Calculated properties

monoclinic Ca$_5$MnO$_6$ [C2/m] by r2SCAN+U -> shear modulus of elasticity 76 GPa, elastic modulus (E) 189 GPa
YbO(OH) [P21/m] by r2SCAN -> shear modulus of elasticity 64.8 GPa, elastic modulus (E) 165 GPa, Poisson coefficient 0.27, theoretical density 8.17 g/cm3, bulk modulus (K) 122 GPa, universal anisotropy index A^U 0.39
orthorhombic BaCuTe$_2$O$_7$ [Ama2] by r2SCAN -> shear modulus of elasticity 49.6 GPa, elastic modulus (E) 126 GPa, Poisson coefficient 0.27, theoretical density 6.09 g/cm3, bulk modulus (K) 79.5 GPa, universal anisotropy index A^U 1.7
Ba6Se5S [C2/m] by r2SCAN+rVV10 -> shear modulus of elasticity 24.0 GPa, elastic modulus (E) 60.4 GPa, Poisson coefficient 0.26, theoretical density 4.88 g/cm3, bulk modulus (K) 41.5 GPa, universal anisotropy index A^U 1.1
monoclinic TlCuAsO$_4$ [C2/c] by r2SCAN -> shear modulus of elasticity 14.6 GPa, elastic modulus (E) 36.5 GPa, Poisson coefficient 0.25, theoretical density 6.01 g/cm3, bulk modulus (K) 19.0 GPa, universal anisotropy index A^U 2.3
tetragonal Sc$_5$MgIn$_2$ [P4/mmm] by r2SCAN -> shear modulus of elasticity 37 GPa, elastic modulus (E) 92 GPa
orthorhombic ScZr$_2$NiCu$_2$Al$_3$ [Amm2] by r2SCAN -> shear modulus of elasticity 66.9 GPa, elastic modulus (E) 171 GPa, Poisson coefficient 0.28, theoretical density 5.60 g/cm3, bulk modulus (K) 127 GPa, universal anisotropy index A^U 0.84
orthorhombic KSr$_2$TaO$_5$ [Immm] by r2SCAN -> shear modulus of elasticity 51.2 GPa, elastic modulus (E) 132 GPa, Poisson coefficient 0.29, theoretical density 5.54 g/cm3, bulk modulus (K) 103 GPa, universal anisotropy index A^U 1.2
rhombohedral Mg$_2$Sc$_3$VS$_8$ [R$\bar{3}$m] by r2SCAN -> shear modulus of elasticity 28.4 GPa, elastic modulus (E) 75.9 GPa, Poisson coefficient 0.34, theoretical density 2.77 g/cm3, bulk modulus (K) 77.3 GPa, universal anisotropy index A^U 0.88
orthorhombic CuAg$_4$Ga$_2$ [Cmmm] by r2SCAN -> shear modulus of elasticity 29.9 GPa, elastic modulus (E) 81.1 GPa, Poisson coefficient 0.36, theoretical density 8.93 g/cm3, bulk modulus (K) 94.6 GPa, universal anisotropy index A^U 1.9
γ-Sn$_3$N$_4$ by r2SCAN -> shear modulus of elasticity 107 GPa, elastic modulus (E) 270 GPa, Poisson coefficient 0.26, theoretical density 7.42 g/cm3, bulk modulus (K) 187 GPa, universal anisotropy index A^U 0.59; vs observed: shear modulus 64 GPa (γ, spinel, nanoindentation), density 7.42 g/cm³ (γ, spinel), bulk modulus 158 GPa (powder, high-pressure X-ray diffraction in argon)
WC-type RuB by r2SCAN -> shear modulus of elasticity 193 GPa, elastic modulus (E) 484 GPa
tetragonal La$_6$AgAl [I4/mmm] by r2SCAN -> shear modulus of elasticity 18.8 GPa, elastic modulus (E) 48.3 GPa, Poisson coefficient 0.29, theoretical density 6.35 g/cm3, bulk modulus (K) 37.7 GPa, universal anisotropy index A^U 0.37
monoclinic Ba$_2$SiS$_4$ [P2$_1$/m] by r2SCAN+rVV10 -> shear modulus of elasticity 19.7 GPa, elastic modulus (E) 49.9 GPa, Poisson coefficient 0.26, theoretical density 3.84 g/cm3, bulk modulus (K) 33.8 GPa, universal anisotropy index A^U 0.97; vs observed: Ba2SiS4 (orthorhombic, Pnma): density 3.88 g/cm³ (direct density measurement)
cubic GdB$_6$ [Pm$\bar{3}$m] by r2SCAN -> shear modulus of elasticity 103 GPa, elastic modulus (E) 259 GPa, Poisson coefficient 0.26, theoretical density 5.35 g/cm3, bulk modulus (K) 179 GPa, universal anisotropy index A^U 2.9; vs observed: Young's modulus 209 GPa (polycrystal, 96.7% dense), density 5.32 g/cm³ (cubic), bulk modulus 190 GPa (single crystal, 298 K, X-ray compression)
tetragonal Mn$_4$FeAl$_5$ [P4/mmm] by r2SCAN -> shear modulus of elasticity 73 GPa, elastic modulus (E) 178 GPa